| crystal | space group | system | theory | result | lab value |
|---|---|---|---|---|---|
| Bi₆LiTe₂ | P3̄m1 | - | DFT-PBEsol | formation energy from the elements -0.12 eV atom⁻¹ | - |
| H3CO–Si(O)–NH–Si–NH2 dimers at +1% strain | - | - | DFT-PBE | sum of the strain and steric energies 0.45 eV per dimer; ionisation potential 3.53 eV | - |
| cooperite (platinous sulfide) | - | biaxially strained by -3% in the (001) plane | DFT-HSE06 | theoretical direct gap E_g,dir 1.635 eV | unstrained PtS (P42/mmc): band gap 0.64 eV (thermal gap) |
| CuO₃V | Fmmm | - | r²SCAN+rVV10 | atomic volume 14.7 Å³ per atom | - |
| F₆Ge₂Mg | P2₁/c | - | a learned potential, quasi-harmonic to first order, on a structure that the potential relaxed and DFT didn't | α_L (directional avg., 300 K, ML potential) 28.4 ppm/K; thermodynamic Grüneisen parameter at 300 K computed with a machine-learned interatomic potential 0.56; thermal pressure coefficient αK_T at 300 K (MLIP) 1.07 MPa/K | - |
| Ba₃Se₅Zr | P6₃/mcm | - | r²SCAN+rVV10 | calculated density 5.83 g/cm3; formation energy ΔE_cp relative to the most competing phases 109 meV per atom; cohesion energy 4.97 eV atom⁻¹; density of states at the Fermi level 0.14 per eV per atom | - |
| Rb2Mn5O8 | C2 | - | DFT-r2SCAN | atomic volume 15.7 Å³ per atom | - |
| tetragonal thallium indium telluride | I4/mcm | - | r²SCAN+rVV10 | lowest optical phonon frequency 22 cm^-1; frequency of the highest optical mode at the Γ point (LO–TO splitting included) 189 cm^-1 | - |
| EuIrGa3 | I4mm | - | DFT-r2SCAN | net spin moment 0.00 μ_B/atom | - |
| half-Heusler AlLiSi | - | biaxially strained by +1% in the (110) plane | DFT (LDA) | atomic volume 17.1 Å³ per atom | unstrained AlLiSi (F-43m): volume 17.38 Å³/atom (diffraction) |
| calcium metaniobate (CaNb₂O₆) | P4₂/mnm | - | DFT-PBE | electron effective mass m* 2.48 m0 | - |
| CuLu₇Pd₆Y₂ | P4mm | - | DFT-r2SCAN | calculated density 10.12 g/cm3; formation energy ΔE_cp relative to the most competing phases 30 meV per atom; cohesion energy 4.90 eV atom⁻¹; density of states at the Fermi level 0.62 per eV per atom | - |